Simulation summary

compound & symmetry & case & functional & remark & result & observed \\
\hline
4H-SiC & - & vacancy–N defect pair ($\mathrm{V_{C}}$–$\mathrm{N_{C}}$) & r²SCAN & - & lowest energy found at a separation of 4.35 Å relative to the nearest-neighbor pair (charge state +1) 0.09 eV; lowest energy found at a separation of 4.36 Å relative to the nearest-neighbor pair (charge state +1) 0.12 eV & - \\
Fe3Rh & Fm-3m & - & G₀W₀@PBEsol & - & τ$_{e}$ at 2 eV (G₀W₀, PBEsol starting point) 3.4 fs; electron IMFP at 2 eV from PBEsol-based G0W0 1.2 nm; electron IMFP at 5 eV from PBEsol-based G0W0 1.1 nm; quasihole lifetime at 2 eV from one-shot GW on top of PBEsol 3.6 fs; PBEsol+G₀W₀ inelastic mean free path (IMFP) of 2 eV holes 0.8 nm; majority-to-minority electron IMFP ratio λ↑/λ↓ at 2 eV from G₀W₀ with a PBEsol starting point 23.6 & - \\
K$_{5}$Li$_{2}$EuF$_{10}$ & Pnma, orthorhombic & at 300 K & r²SCAN & - & κ$_{L}$ along a 0.96 W m⁻¹ K⁻¹; lattice thermal conductivity along [010] 1.0 W m⁻¹ K⁻¹; LTC along the c-axis 1.1 W m⁻¹ K⁻¹ & - \\
Na3BiO(OH)4·2H2O & P-1 & - & r2SCAN+rVV10 & - & elastic constant C$_{44}$ 7.8 GPa; elastic constant C$_{55}$ 9.0 GPa; elastic constant C$_{66}$ 34.1 GPa; elastic constant C$_{14}$ 1.6 GPa; elastic constant C$_{15}$ 1.4 GPa; elastic constant C$_{16}$ -2.3 GPa & - \\
Ba$_{4}$SbBr$_{3}$ & P2/c, monoclinic & - & HSE & - & theoretical band gap including spin-orbit coupling 0.00 eV & - \\
4H SiC(10$\bar{1}$0) on an orthorhombic Ca$_{2}$Sn(100) substrate & - & - & r2SCAN+rVV10 with HSE06 band edges & - & valence-band offset (SiC minus Ca$_{2}$Sn) -1.83 eV; conduction-band offset (SiC minus Ca$_{2}$Sn) 0.94 eV & - \\
SrAgGe$_{3}$ & I4mm, tetragonal & - & BEEF-vdW & - & theoretical E$_{g}$ 0.00 eV & - \\
HfSi2 on AlGaSb2(001) & - & - & r²SCAN & - & interfacial energy per unit area (γ$_{int}$) 0.824 J m⁻² & - \\
ordered LaIr$_{2}$Sb$_{0.5}$As$_{1.5}$ & P$\bar{4}$m2, tetragonal & - & r²SCAN & - & ε$_{1}$ at 633 nm 4.1; imaginary permittivity ε″ at 633 nm 18 & - \\
NiSeO$_{4}$ & Pmn2$_{1}$, orthorhombic & - & r2SCAN+U & - & density of states effective mass for electrons 0.49 m₀; N$_{C}$ (300 K) 8.6e+18 per cm³; energy separation to the next conduction band of the same spin 0.30 eV; hole effective mass m$_{p}$* 5.5 m₀; m$_{dh}$* 4.8 m₀; effective density of states for holes at room temperature 2.7e+20 per cm³ & - \\
Mg$_{3}$Sb$_{2}$ & Fdd2, orthorhombic & - & r²SCAN & - & cell volume per atom 28.7 A^3/atom & Mg3Sb2 (P-3m1): volume = 26.18 Å³/atom (diffraction) \\
Rb$_{4}$LaU$_{3}$Te$_{8}$ & R$\bar{3}$m, rhombohedral & - & r2SCAN+rVV10 & - & cell volume per atom 39.4 A^3/atom & - \\
CoW(PO$_{4}$)$_{2}$ & P2$_{1}$/m, monoclinic & - & r2SCAN+U & - & number of electrons in occupied 3d states per Co atom 7.2; occupied Co 3d band center relative to the valence band maximum -3.33 eV; number of electrons in occupied 5d states per W atom 3.5; occupied W 5d band center relative to the valence band maximum -4.03 eV; number of electrons in occupied 3p states per P atom 1.0; occupied P 3p band center relative to the valence band maximum -6.83 eV & - \\
ordered Cd$_{0.125}$Zn$_{0.875}$S$_{0.625}$Se$_{0.375}$ & P3m1, trigonal & - & r2SCAN0 & - & theoretical E$_{g}$^dir 3.369 eV & - \\
C$_{12}$H$_{12}$N$_{2}$S$_{2}$ & P2$_{1}$, monoclinic & - & r2SCAN+rVV10 & - & elastic constant C$_{44}$ 5.2 GPa; elastic constant C$_{55}$ 7.5 GPa; elastic constant C$_{66}$ 3.5 GPa; elastic constant C$_{15}$ 2.6 GPa; elastic constant C$_{25}$ 0.5 GPa; elastic constant C$_{35}$ 6.2 GPa & - \\
Ca4As2Se & I-42d & (100) surface & the study of adsorption in HSE06 (starting from r2SCAN's structures) & at this coverage & E$_{ads}$(H) from HSE06 0.94 eV & - \\
Na$_{2}$ScPaSe$_{4}$ & P2/m, monoclinic & - & r²SCAN & - & cell volume per atom 24.6 A^3/atom & - \\
ZrTeHCl & R3m, rhombohedral & - & SevenNet-0+D3(BJ) (machine-learned potential) & - & elastic stiffness coefficient c$_{44}$ 7.33 GPa; ν$_{VRH}$ 0.334 & - \\
hexagonal Na$_{3}$P & P6$_{3}$/mmc, hexagonal & (0001)-oriented surface, terminated by Na over NaP & r²SCAN & - & mean of the two principal surface stresses (tension positive) 0.7 N/m & - \\
Gd$_{4}$MgRh & F$\bar{4}$3m, cubic & - & r²SCAN & - & formation energy per atom -0.36 eV/atom & - \\
fcc Cu(110) covered by cubic Ba$_{3}$SnO(110), coincidence cell 3 & - & - & r2SCAN+rVV10 & - & work per unit area to separate the interface into two free surfaces 1.30 J m⁻²; shortest interfacial contact distance 2.65 Å; contact potential -2.73 eV & - \\
TiV$_{3}$O$_{9}$ & Cc, monoclinic & - & PBEsol+DMFT at 600 K, paramagnetic & - & maximum DMFT instantaneous local moment √⟨m_z²⟩ 1.58 Bohr magnetons; DMFT long-time local moment along one axis in the paramagnetic state, maximum over sites 0.81 Bohr magnetons; E$_{g}$ (DMFT, paramagnetic) 0.22 eV & - \\
CdAlPS & R3m, rhombohedral & - & r²SCAN & - & elastic stiffness coefficient c$_{13}$ 46.76 GPa; elastic stiffness coefficient c$_{33}$ 149.0 GPa; elastic stiffness coefficient c$_{44}$ 27.94 GPa; ν$_{VRH}$ 0.309; longitudinal sound speed in the polycrystalline material 5.654 km s⁻¹; polycrystalline shear wave velocity 2.973 km s⁻¹ & - \\
In3AlSb4 & Fmm2 & - & r2SCAN+rVV10 & - & theoretical E$_{g}$ 0.52 eV & - \\